We ran r2SCAN on a chemically disordered alloy of Ba3V1.5As0.5O8 (space group R-3m, #166) and found that its energy of formation is -2.99 eV per atom.
Experimentally, AgCrSe2 (R3m) has a Curie-Weiss temperature of 75 K (from the magnetic susceptibility, on a single crystal). We ran r2SCAN on AgCrSe2 (space group P63/mmc, #194) and found that its Neel temperature is 121 K, its mean field temperature is 208 K, its Curie Weiss temperature is 179 K, its magnon bandwidth is 56 meV and its fastest magnon speed is 2.9 km/s.
We ran HSE06 on LuWO4Cl (space group P-1) and found that its theoretical band gap is 4.79 eV.
When CaFeRhGe2 (space group I-4m2, #119) is calculated with r2SCAN, the elastic constant (C11) is 159 GPa, the elastic constant (C12) is 62.1 GPa, the elastic constant (C13) is 75.9 GPa, the elastic constant (C33) is 157 GPa, the elastic constant (C44) is 57.1 GPa and the elastic constant (C66) is 55.0 GPa.
When Nd3CuGeS7 (space group P63, #173) is calculated with r2SCAN, the vibrational free energy (50 K) is 37 meV/atom, the vibrational free energy (100 K) is 33 meV/atom, the vibrational free energy (200 K) is 17 meV/atom, the vibrational free energy (298 K) is -10 meV/atom, the vibrational free energy (600 K) is -135 meV/atom and the vibrational free energy (1000 K) is -359 meV/atom.
When the interface of GaAs0.75P0.1875Sb0.0625 with Ge on a (110) Ge substrate is calculated with HSE06 + SOC, the hole barrier from the first layer into the second is -0.559 eV, the theoretical first layer's gap is 1.327 eV and the theoretical second layer's gap is 0.716 eV.
When Mg3ZnO4 (space group P-43m) (at 300 K) is calculated with r2SCAN, the cubic forces at classical thermal displacements percent of harmonic is 18, the four phonon percent of heat carrying phonons scattering is 4 and the tunnelling percent of conductivity is 2.
When CaScPd2Ga2 (space group P-3m1, #164) is calculated with r2SCAN, the field gradient Vzz (Ga) is 12.3 ×10²¹ V/m², the field gradient's asymmetry (Ga) is 0.00, the quadrupole coupling size (Ga) is 50.7 MHz and the highest NQR line (Ga) is 25.3 MHz.
When CH8N4O4S (space group P-1, #2) (at 2 GPa) is calculated with r2SCAN+D3(BJ) (remark: doubtful), the mean electron mass is 4.10 electron masses.
In the lab, SrHfO3 (Pnma) shows a band gap of 6.1 eV (film, spectroscopic ellipsometry). When SrHfO3 (space group Pnma, #62) is calculated with DD-r2SCANH with spin-orbit coupling, the theoretical band gap is 6.87 eV.
When La3Co2Al3 (space group C2/m) is calculated with r2SCAN, the mean Bader charge (La) is 1.13 e, the mean Bader charge (Co) is -1.76 e and the mean Bader charge (Al) is 0.04 e.
We ran r2SCAN+U on Rb2FeP2O6 (space group C2/m, #12) and found that its mean electron mass is 14.00 electron masses.
We ran SevenNet-0 (machine-learned potential) on Ga2NAs (space group P3m1, #156) ((11-20) biaxial strain, ε = +1%) and found that its lowest optical phonon at the zone centre (negative if imaginary) is 42.33 cm⁻¹.
When the InGaP2 (001)/V3Rh interface is calculated with r2SCAN with HSE06 band edges (remark: this method failed its lab check), the electron barrier is 0.80 eV and the hole barrier is 0.94 eV.
When holes in MgCd3Te4 (space group I-42m, #121) is calculated with HSE06 + SOC, the Seebeck coefficient at 600 K (doping 1e+18 per cm³) is 580 μV/K, the Seebeck coefficient at 600 K (doping 1e+19 per cm³) is 383 μV/K, the Seebeck coefficient at 600 K (doping 1e+20 per cm³) is 196 μV/K and the Seebeck coefficient at 600 K (doping 1e+21 per cm³) is 68 μV/K.
When NiAs-type MnSe (space group P63/mmc, #194) (temperature: 300 K) is calculated with r2SCAN, the frequency below which heat is carried in 100 nm grains (50%) is 91 cm-1 and the frequency below which heat is carried in 100 nm grains (90%) is 154 cm-1.